Calculated properties

In experiments on CdTiO3 (Pnma), the band gap is 2.8 eV (powder, diffuse reflectance). hybrid DFT (HSE06) predicts that tetragonal CdTiO₃ in I4/mcm, tetragonal has a calculated VBM–CBM gap of 3.23 eV.

hybrid DFT (HSE06) gives Ag3VO4 in Pmn21 a calculated VBM–CBM gap of 2.10 eV.

HSEsol predicts that Pd6CuAu2Zn3 in Cmmm has a calculated VBM–CBM gap of 0.00 eV.

hybrid DFT (HSE06) gives tetragonal Hf₃SiO₈ in I4̄2m, tetragonal a calculated VBM–CBM gap of 6.32 eV.

DD-r2SCANH with spin-orbit coupling predicts that tetragonal ThTiO₄ in I4₁/a, tetragonal has a calculated VBM–CBM gap of 6.10 eV.

hybrid DFT (HSE06) gives monoclinic Am₂TiVO₆ in C2/m, monoclinic a calculated VBM–CBM gap of 0.08 eV.

RS-DDH gives monoclinic Mg₂LiInSe₄ in Cm, monoclinic a calculated VBM–CBM gap of 2.72 eV.

DFT (r2SCAN) predicts that orthorhombic KNbO₃ in Amm2, orthorhombic (biaxial ε∥ = -1.6%, (010) plane) has a calculated VBM–CBM gap of 2.53 eV.

hybrid DFT (HSE06) gives monoclinic Rb₂MgZn₂Se₄ in C2/m, monoclinic a calculated VBM–CBM gap of 2.98 eV.

rVV10 gives tetragonal Mn₃FePd₄ in P4/mmm, tetragonal (remark: not the ground state) a calculated VBM–CBM gap of 0.00 eV.

hybrid DFT (HSE06) predicts that rhombohedral Na₂Mn₃Br₈ in R3̄m, rhombohedral has a calculated VBM–CBM gap of 4.41 eV.

SCAN0 predicts that CSe2 in Cmce (at 4 GPa) has a calculated VBM–CBM gap of 2.55 eV.

rev-vdW-DF2 gives trigonal TiSn₂Pt₂Se₁₀ in P3m1, trigonal (uniaxial strain ε = +1.2% along [11̄00]) a calculated VBM–CBM gap of 0.00 eV.

hybrid DFT (HSE06) gives cubic SrCa₃Pt in Pm3̄m, cubic a calculated VBM–CBM gap of 0.00 eV.

DFT (r2SCAN) gives triclinic Ge₃MoO₉ in P1, triclinic a calculated VBM–CBM gap of 3.22 eV.

hybrid DFT (HSE06) gives monoclinic Cs₂VTeSe₂ in C2/m, monoclinic a calculated VBM–CBM gap of 1.98 eV.

hybrid DFT (HSE06) predicts that monoclinic Cs₄ZnGa₂SnTe₈ in P2, monoclinic has a calculated VBM–CBM gap of 1.99 eV.

r2SCAN+U gives triclinic CrV₂O₆ in P1̄, triclinic a calculated VBM–CBM gap of 1.05 eV.

hybrid DFT (HSE06) predicts that orthorhombic Gd₁₁Al₂₀SbO₄₈ in F222, orthorhombic has a calculated VBM–CBM gap of 4.45 eV.

GW (G0W0@r2SCAN) gives SrRuO4 in I41/a a calculated VBM–CBM gap of 2.37 eV.

rSCAN gives orthorhombic Al₄P₂AsSb in Pmm2, orthorhombic (pressure: 1 GPa) a calculated VBM–CBM gap of 0.79 eV.

hybrid DFT (HSE06) gives trigonal KBa₂RhH₈ in P3̄m1, trigonal a calculated VBM–CBM gap of 2.67 eV.

DFT (r2SCAN) predicts that orthorhombic Ca₃InGa in Cmcm, orthorhombic has a calculated VBM–CBM gap of 0.00 eV.

hybrid DFT (HSE06) gives rhombohedral LaRhAs₂ in R3̄m, rhombohedral a calculated VBM–CBM gap of 0.00 eV.

G0W0@r2SCAN, plus r2SCAN's shift by spin-orbit coupling gives wulfenite (PbMoO₄) (at the r²SCAN equilibrium geometry) a calculated VBM–CBM gap of 4.25 eV.

In experiments on BiCuOSe (P4/nmm), the band gap is 0.8 eV (ZrSiCuAs type, indirect). hybrid DFT (HSE06) gives tetragonal BiCuOSe in P4/nmm, tetragonal a calculated VBM–CBM gap of 1.13 eV.

Measurements on unstrained In2O3 (Ia-3) find a band gap of 2.7 eV. GW (G0W0@r2SCAN) gives c-In₂O₃ (biaxial ε∥ = +1.2%, (001) plane) a calculated VBM–CBM gap of 1.86 eV.

HSEsol+SOC gives monoclinic InGaBi₂S₂ in Cm, monoclinic ([001]–[010] shear strain: +2.25%) a calculated VBM–CBM gap of 0.43 eV.

r2SCAN+rVV10 predicts that Cu8Te6F9 in P1 (no spin) has a calculated VBM–CBM gap of 0.00 eV.

DFT (r2SCAN) predicts that tetragonal LaBiO₄ in I4₁/a, tetragonal has a calculated VBM–CBM gap of 1.63 eV.

DFT (r2SCAN) gives rhombohedral Ba₆AgAu₂P in R3, rhombohedral a calculated VBM–CBM gap of 0.00 eV.

DFT (LDA) predicts that Mg4LaAl3 in P4/mmm (-3% biaxial strain in the (100) plane, other dimensions held) has a calculated VBM–CBM gap of 0.00 eV.